Experimental results

[measured] Ag2SrSiS4 (tetragonal Ag2BaGeS4 type, I-42m, 16 atoms per cell, 300 K, single crystal XRD): unit-cell volume = 348.7 Å³, or 21.79 Å³ per atom
[measured] Nd2SnS5 (Pbam, Z = 2, 293 K, diffraction): unit-cell volume = 342.4 Å³, or 21.40 Å³ per atom
[measured] Cs2AgVS4 (Fddd, 64 atoms per cell): unit-cell volume = 1976 Å³, or 30.87 Å³ per atom
[measured] VB2 (AlB2 type, P6/mmm, Z = 1): unit-cell volume = 23.8 Å³, or 7.93 Å³ per atom
[measured] CaCO3 (P-1, Z = 2, 295 K, diffraction): unit-cell volume = 120.3 Å³, or 12.03 Å³ per atom
[measured] NiBiAsO5 (P-1, Z = 2, diffraction): unit-cell volume = 207.6 Å³, or 12.98 Å³ per atom
[measured] FeSi (B20, P213, Z = 4, 298 K): unit-cell volume = 90.46 Å³, or 11.31 Å³ per atom
[measured] CoS (β, NiAs type, P63/mmc, 4 atoms per cell): unit-cell volume = 50.55 Å³, or 12.64 Å³ per atom
[measured] SrPbF6 (P42/mcm, 16 atoms per cell, 293 K, powder X-ray diffraction): unit-cell volume = 243 Å³, or 15.19 Å³ per atom
[measured] YbRh6Si4 (P-6m2, 11 atoms per cell, single crystal, single-crystal X-ray diffraction): unit-cell volume = 156 Å³, or 14.19 Å³ per atom
[measured] Pr2Co3Ge5 (Ibam, 40 atoms per cell, single crystal, 295 K, single-crystal X-ray diffraction): unit-cell volume = 685.8 Å³, or 17.14 Å³ per atom
[measured] Cs3Sc2Br9 (Cs3Cr2Cl9 type, P63/mmc, 28 atoms per cell, Guinier powder diffraction): unit-cell volume = 983.8 Å³, or 35.14 Å³ per atom
[measured] EuTe (rock salt, Fm-3m, 8 atoms per cell, undoped, insulating): unit-cell volume = 287.2 Å³, or 35.90 Å³ per atom
[measured] Cs2KTiF6 (Fm-3m, Z = 4, diffraction): unit-cell volume = 757.3 Å³, or 18.93 Å³ per atom
[measured] Cu2NiSn (Cu2MnAl type, Fm-3m, 16 atoms per cell): unit-cell volume = 211.5 Å³, or 13.22 Å³ per atom
[measured] TiSe2 (P-3m1, 3 atoms per cell, diffraction): unit-cell volume = 64.8 Å³, or 21.60 Å³ per atom
[measured] SrPbO3 (Pnma, 20 atoms per cell, diffraction): unit-cell volume = 290.8 Å³, or 14.54 Å³ per atom
[measured] K2MgP2WO10 (P1, Z = 4, 293 K, diffraction): unit-cell volume = 898.9 Å³, or 14.05 Å³ per atom
[measured] Cr2GaC (MAX phase, P63/mmc, Z = 2): unit-cell volume = 90.58 Å³, or 11.32 Å³ per atom
[measured] CsSmMnSe3 (Cmcm, Z = 4, 153 K, diffraction): unit-cell volume = 751.7 Å³, or 31.32 Å³ per atom
[measured] Ce2Si2O7 (P21/c, Z = 4, 298 K, diffraction): unit-cell volume = 619.9 Å³, or 14.09 Å³ per atom
[measured] Ti3Au (Pm-3m, 4 atoms per cell, diffraction): unit-cell volume = 71.32 Å³, or 17.83 Å³ per atom
[measured] N (cubic, Pa-3, 8 atoms per cell): unit-cell volume = 181.3 Å³, or 22.67 Å³ per atom
[measured] PuTe (NaCl type, Fm-3m, Z = 4): unit-cell volume = 236.4 Å³, or 29.55 Å³ per atom
[measured] Ga4HCl6 (Pmn21, Z = 4, 150 K, diffraction): unit-cell volume = 1064 Å³, or 24.18 Å³ per atom
[measured] Pt11Zr9 (I4/m, Z = 2): unit-cell volume = 730.3 Å³, or 18.26 Å³ per atom
[measured] C10H8I3N2Sb (P-1, 48 atoms per cell, 100 K, diffraction): unit-cell volume = 724.9 Å³, or 15.10 Å³ per atom
[measured] ThRh3 (Cu3Au type, Pm-3m, Z = 1): unit-cell volume = 70.91 Å³, or 17.73 Å³ per atom
[measured] LaRu4P12 (filled skutterudite, Im-3, 34 atoms per cell): unit-cell volume = 522.8 Å³, or 15.38 Å³ per atom
[measured] PbAl12O19 (magnetoplumbite, P63/mmc, 64 atoms per cell): unit-cell volume = 592.5 Å³, or 9.26 Å³ per atom
[measured] Zr (hcp, P63/mmc, 2 atoms per cell): unit-cell volume = 46 Å³, or 23.00 Å³ per atom
[measured] RbFe2Te3 (Cmcm, 24 atoms per cell, single crystal, single-crystal diffraction): unit-cell volume = 748.6 Å³, or 31.19 Å³ per atom